DFT results

## cubic lithium sulfide, at a pressure of 20 GPa
PET-OMAD-S (machine-learned potential) results
bulk modulus: 125 GPa
experiment: Li2S (Fm-3m) at ambient pressure: bulk modulus = 41 GPa

## K4ZnAs2 (R-3m)
r²SCAN results
mean atomic volume: 36.4 Å³/atom
experiment: volume = 36.67 Å³/atom (293 K, diffraction)